Measured properties

formula, source, unit cell volume
"C7H11N3O3 (P-1, 48 atoms per cell, 90 K, diffraction)", measured, "426.7 Å³, or 8.89 Å³ per atom"
"CeCu2Si2 (ThCr2Si2 type, I4/mmm, 10 atoms per cell, polycrystal, cast sample, <200 ppm Fe, X-ray Guinier powder)", measured, "167.1 Å³, or 16.71 Å³ per atom"
"NiPbF6 (R-3, hexagonal axes, Z = 3)", measured, "329.1 Å³, or 13.71 Å³ per atom"
"ZrTe (P-6m2, Z = 1, 295 K, powder X-ray diffraction)", measured, "47.36 Å³, or 23.68 Å³ per atom"
"BaClF (P4/nmm, Z = 2, diffraction)", measured, "141.3 Å³, or 23.56 Å³ per atom"
"Sb2S3 (Pnma, 20 atoms per cell, diffraction)", measured, "488.2 Å³, or 24.41 Å³ per atom"
"RbZn4B3O9 (P2/c, Z = 2, diffraction)", measured, "435.1 Å³, or 12.80 Å³ per atom"
"NaTaO3 (Pm-3m, Z = 1, diffraction)", measured, "60.74 Å³, or 12.15 Å³ per atom"